{"compound": "In3UI2Cl6", "space_group": "C2/m", "method": "r²SCAN+U", "distance to the convex hull [meV per atom]": 102, "mass density [g cm⁻³]": 4.25}
{"compound": "Mg2IrH5", "space_group": "I4mm", "method": "DFT (r2SCAN)", "mh (∥ ab) [mₑ]": 0.74, "hole effective mass along c [mₑ]": 0.38}
{"compound": "NaCrPuO6", "space_group": "C2/c", "method": "r²SCAN+U", "distance to the convex hull [meV per atom]": 45, "mass density [g cm⁻³]": 5.18}
{"compound": "Ba4YCu3O9", "space_group": "Pm-3n", "method": "DFT (r2SCAN)", "bulk modulus B0 [GPa]": 117}
{"compound": "VCo", "space_group": "Pm-3m", "system": "(110) slab", "method": "DFT (r2SCAN)", "work function φ [eV]": 4.39}
{"compound": "zircon-type HfSiO4", "measured": "volume 10.73 Å³/atom (diffraction)", "method": "first-order quasi-harmonic phonons in HSE06 (with r²SCAN's k-mesh correction)", "quasi-harmonic atomic volume at room temperature (HSE06) [Å3/atom]": 10.86, "absolute ratio of negative- to positive-Grüneisen mode contributions to thermal expansion at room temperature (HSE06) [%]": 14}
{"compound": "ScHfZr2N4", "space_group": "P2/m", "method": "vdW-DF3-opt1", "average volume per atom [Å3/atom]": 11.6}
{"compound": "monoclinic AgO", "method": "r²SCAN with spin–orbit coupling", "remark": "The undoped crystal's own electrons and holes change the coefficient by 10 μV/K or more up to 10¹⁹ per cm³ at 300 K, up to 10²⁰ at 600 K and up to 10²¹ at 900 K, and the second set's often at heavier doping and lower temperature too. Those values, of which some even have their sign reversed, hang on the gap, and on giving electrons and holes the same relaxation time. r2SCAN usually makes a gap too narrow. HSE06 gives these bands a gap of 0.84 eV", "300 K intrinsic carrier concentration [cm^-3]": 4.2e+18, "600 K intrinsic carrier concentration [cm^-3]": 6.5e+19, "900 K intrinsic carrier concentration [cm^-3]": 2.1e+20}
{"compound": "cubic MgO(100)/orthorhombic SrHfO3(101) heterostructure, fit 2", "method": "r²SCAN+rVV10 with HSE06 band edges", "band offset VBM(MgO) − VBM(SrHfO3) [eV]": 0.169, "band offset CBM(MgO) − CBM(SrHfO3) [eV]": 1.12}
{"compound": "Cs3Ba2CeO6", "space_group": "C2/m", "method": "DFT (r2SCAN)", "mean Bader charge on cesium atoms [e]": 0.80, "mean Bader charge on barium atoms [e]": 1.53, "mean Bader charge on cerium atoms [e]": 2.27, "mean Bader charge on oxygen atoms [e]": -1.29}
{"compound": "Hf2IrIn", "space_group": "P4/mmm", "method": "DFT (r2SCAN)", "ηQ(Hf)": 0.00, "principal component of the electric field gradient at the indium site [×10²¹ V/m²]": -12.7, "ηQ(In)": 0.00}
{"compound": "MoCuAl4", "space_group": "R-3m", "method": "PET-MAD-S 1.6 (machine-learned potential)", "bulk modulus B0 [GPa]": 103}
{"compound": "BaAl2Si2", "space_group": "I4/mmm", "method": "DFT (r2SCAN)", "electron-phonon coupling strength": 0.25, "share of the total EPC constant due to the three lowest-frequency phonon branches [%]": 30, "superconducting critical temperature Tc [K]": 0.00, "superconducting Tc from anisotropic theory [K]": 0.00, "electronic specific heat coefficient γ including electron-phonon enhancement [mJ/(K² mol of formula units)]": 2.8, "total density of states at EF (spin up + spin down) [per eV per atom]": 0.19}
{"compound": "CsNaSnBr6", "space_group": "P312", "method": "DFT (r2SCAN)", "r2SCAN band gap before spin-orbit correction [eV]": 2.51}
{"compound": "MgSn3O4", "system": "neutral Sn vacancy (site 1 of 2) in a sheet, 32-atom cell", "method": "hybrid DFT (HSE06)", "remark": "doubtful", "CBM depth below vacuum [eV]": 4.06}
{"compound": "NiAs-type TiS", "measured": "density 4.57 g/cm³ (x-ray)", "method": "DFT (r2SCAN)", "mass density [g cm⁻³]": 4.48, "cohesive energy of the solid [eV per atom]": 5.40, "DOS(EF) [per eV per atom]": 0.706}
{"compound": "MnCoAs", "space_group": "F-43m", "method": "DFT (r2SCAN)", "net magnetization [Bohr magnetons per atom]": 1.00}
{"compound": "C12H15ClN2O2S", "space_group": "P-1", "method": "r²SCAN+rVV10", "elastic tensor component C45 [GPa]": -3.0, "elastic tensor component C46 [GPa]": 3.5, "elastic tensor component C56 [GPa]": -2.2}
{"compound": "ScTe", "space_group": "P6_3/mmc", "method": "DFT (r2SCAN)", "principal component of the electric field gradient at the scandium site [×10²¹ V/m²]": -1.03, "ηQ(Sc)": 0.00, "magnitude of e²qQ/h at the Sc site [MHz]": 5.49, "frequency of the uppermost Sc NQR line [MHz]": 1.18}
{"compound": "CdAl2O4", "space_group": "P21/m", "system": "+2% biaxial strain in the (001) plane", "method": "hybrid DFT (HSE06)", "calculated energy band gap [eV]": 4.18}
{"compound": "SnGeSeTe", "space_group": "R3m", "system": "(10-10) biaxial strain, ε = -2%", "method": "mBEEF", "strain energy per atom [meV per atom]": 6.372, "average of the two in-plane principal stresses (tension taken as positive) [GPa]": -1.858}
{"compound": "TlCm3O6", "space_group": "Cmc2_1", "method": "DFT (r2SCAN)", "hole effective mass along c [mₑ]": 6.7, "hole effective mass along [100] [mₑ]": 10, "hole mass along the b-axis [mₑ]": 11}
{"compound": "SnBS3", "space_group": "P2_1/c", "system": "mobile holes (h⁺)", "method": "r²SCAN with spin–orbit coupling", "maximum S²σ/τ at room temperature [×10¹⁰ W/(m K² s)]": 17, "maximum S²σ/τ at 600 K [×10¹⁰ W/(m K² s)]": 24, "maximum S²σ/τ at 900 K [×10¹⁰ W/(m K² s)]": 29}
{"compound": "eldfellite (NaFe(SO4)2)", "method": "hybrid DFT (HSE06)", "calculated energy band gap [eV]": 3.50}